r2SCAN+rVV10 predicts that V19Te16 [Pm] has a maximum local magnetic moment of 2.28 μ_B, a magnetic polarization J of 0.04 T and an abs((N_↑ − N_↓)/(N_↑ + N_↓)) at EF of 8 %. r2SCAN gives Ba4Ir3O10 [Cmce] (remark: the magnetic order is undecided) a maximum local magnetic moment of 0.21 μ_B, a magnetic polarization J of 0.05 T, an abs((N_↑ − N_↓)/(N_↑ + N_↓)) at EF of 97 % and an energy of the lowest non-ferromagnetic order relative to the ferromagnetic state of 0.0 meV per magnetic atom. r2SCAN predicts that NaCu3Mn4O12 [Im-3] has a maximum local magnetic moment of 2.39 μ_B, a magnetic polarization J of 0.64 T, an abs((N_↑ − N_↓)/(N_↑ + N_↓)) at EF of 100 % and an energy of the lowest non-ferromagnetic order relative to the ferromagnetic state of 12 meV per magnetic atom. r2SCAN+rVV10 predicts that chromium(III) oxychloride (CrOCl) [Pmmn] (remark: the magnetic order is undecided) has a maximum local magnetic moment of 2.44 μ_B, a magnetic polarization J of 0.74 T and an energy of the lowest non-ferromagnetic order relative to the ferromagnetic state of 0.0 meV per magnetic atom. r2SCAN+U+rVV10 gives BiCuNi2O6 [Pnnm] a maximum local magnetic moment of 1.68 μ_B, a magnetic polarization J of 0.00 T and an energy of the lowest non-ferromagnetic order relative to the ferromagnetic state of -23 meV per magnetic atom. r2SCAN gives Bi3RhNb11WO36 [P1] (remark: the magnetic order is undecided) a maximum local magnetic moment of 2.14 μ_B, a magnetic polarization J of 0.05 T and an energy of the lowest non-ferromagnetic order relative to the ferromagnetic state of 0.0 meV per magnetic atom. r2SCAN+U gives CaCrP2O7 [P21/c] a maximum local magnetic moment of 3.09 μ_B, a magnetic polarization J of 0.00 T and an energy of the lowest non-ferromagnetic order relative to the ferromagnetic state of -4 meV per magnetic atom. r2SCAN gives MgMn3Te6 [P-31c] a maximum local magnetic moment of 4.11 μ_B, a magnetic polarization J of 0.47 T, an abs((N_↑ − N_↓)/(N_↑ + N_↓)) at EF of 92 % and an energy of the lowest non-ferromagnetic order relative to the ferromagnetic state of 54 meV per magnetic atom. r2SCAN predicts that YNi2C2 [Pm] (remark: the magnetic order is undecided) has a maximum local magnetic moment of 0.99 μ_B, a magnetic polarization J of 0.06 T, an abs((N_↑ − N_↓)/(N_↑ + N_↓)) at EF of 16 % and an energy of the lowest non-ferromagnetic order relative to the ferromagnetic state of 0.0 meV per magnetic atom. r2SCAN predicts that ScTiAl4 [F-43m] has a maximum local magnetic moment of 0.85 μ_B, a magnetic polarization J of 0.10 T, an abs((N_↑ − N_↓)/(N_↑ + N_↓)) at EF of 33 % and an energy of the lowest non-ferromagnetic order relative to the ferromagnetic state of 15 meV per magnetic atom. In the lab, GdCo3B2 (P6/mmm) shows a saturation moment per atom of 1.15 μB (magnetization). r2SCAN gives GdCo3B2 [P6/mmm] (remark: the magnetic order is undecided) a maximum local magnetic moment of 7.04 μ_B, a magnetic polarization J of 0.00 T and an abs((N_↑ − N_↓)/(N_↑ + N_↓)) at EF of 0.00 %. HSE06 predicts that Cu3NiO5 [P-1] has a maximum local magnetic moment of 1.67 μ_B, a magnetic polarization J of 0.00 T and an energy of the lowest non-ferromagnetic order relative to the ferromagnetic state of -30 meV per magnetic atom. r2SCAN gives MnAuSi2 [Pmma] a maximum local magnetic moment of 4.15 μ_B, a magnetic polarization J of 0.00 T, an abs((N_↑ − N_↓)/(N_↑ + N_↓)) at EF of 0.00 % and an energy of the lowest non-ferromagnetic order relative to the ferromagnetic state of -116 meV per magnetic atom. r2SCAN0 gives HfMoO4 [P2/c] a maximum local magnetic moment of 1.10 μ_B, a magnetic polarization J of 0.00 T and an energy of the lowest non-ferromagnetic order relative to the ferromagnetic state of -1 meV per magnetic atom. r2SCAN+U predicts that LiMg8Mn2ScV3O15 [Cm] has a maximum local magnetic moment of 4.15 μ_B, a magnetic polarization J of 0.00 T and an energy of the lowest non-ferromagnetic order relative to the ferromagnetic state of -136.2 meV per magnetic atom. r2SCAN+U predicts that Na2Ti3F8 [C2/m] (remark: the magnetic order is undecided) has a maximum local magnetic moment of 1.40 μ_B, a magnetic polarization J of 0.13 T and an energy of the lowest non-ferromagnetic order relative to the ferromagnetic state of -29 meV per magnetic atom. r2SCAN+U predicts that CuV5O12 [C2/m] has a maximum local magnetic moment of 0.79 μ_B, a magnetic polarization J of 0.24 T and an energy of the lowest non-ferromagnetic order relative to the ferromagnetic state of 2 meV per magnetic atom. r2SCAN+rVV10 gives AlSn2Se5F [Cmmm] (remark: the magnetic order is undecided) a maximum local magnetic moment of 0.10 μ_B, a magnetic polarization J of 0.01 T, an abs((N_↑ − N_↓)/(N_↑ + N_↓)) at EF of 3 % and an energy of the lowest non-ferromagnetic order relative to the ferromagnetic state of 1 meV per magnetic atom. r2SCAN gives MnFeAl4 [P4/mmm] a maximum local magnetic moment of 2.89 μ_B, a magnetic polarization J of 0.00 T, an abs((N_↑ − N_↓)/(N_↑ + N_↓)) at EF of 0.00 % and an energy of the lowest non-ferromagnetic order relative to the ferromagnetic state of -14 meV per magnetic atom. r2SCAN+U+rVV10 predicts that W2MoO7 [P-1] (remark: the magnetic order is undecided) has a maximum local magnetic moment of 1.69 μ_B, a magnetic polarization J of 0.00 T and an energy of the lowest non-ferromagnetic order relative to the ferromagnetic state of -10 meV per magnetic atom. As measured, Fe (Fm-3m) has an ordered moment of 0.7 μB (γ (fcc), for Fe, approximate, metastable γ-Fe at low temperature). As measured, Fe (fcc, Fm-3m) has a saturation moment per atom of 2.5 μB (film, metastable fcc, epitaxial, high-spin, lattice constant 3.65 A). r2SCAN predicts that austenite (iron) has a maximum local magnetic moment of 2.94 μ_B, a magnetic polarization J of 2.71 T, an abs((N_↑ − N_↓)/(N_↑ + N_↓)) at EF of 65 % and an energy of the lowest non-ferromagnetic order relative to the ferromagnetic state of 288 meV per magnetic atom. r2SCAN gives NbCrMnAl5 [I4mm] a maximum local magnetic moment of 2.77 μ_B, a magnetic polarization J of 0.00 T, an abs((N_↑ − N_↓)/(N_↑ + N_↓)) at EF of 0.00 % and an energy of the lowest non-ferromagnetic order relative to the ferromagnetic state of -13 meV per magnetic atom. r2SCAN predicts that Mg6NiC3 [Ia-3] has a maximum local magnetic moment of 0.62 μ_B, a magnetic polarization J of 0.15 T, an abs((N_↑ − N_↓)/(N_↑ + N_↓)) at EF of 100 % and an energy of the lowest non-ferromagnetic order relative to the ferromagnetic state of 63 meV per magnetic atom. r2SCAN predicts that Fe5Co4Al [P4mm] (remark: the magnetic order is undecided) has a maximum local magnetic moment of 3.06 μ_B, a magnetic polarization J of 0.00 T, an abs((N_↑ − N_↓)/(N_↑ + N_↓)) at EF of 0.00 % and an energy of the lowest non-ferromagnetic order relative to the ferromagnetic state of -3.4 meV per magnetic atom.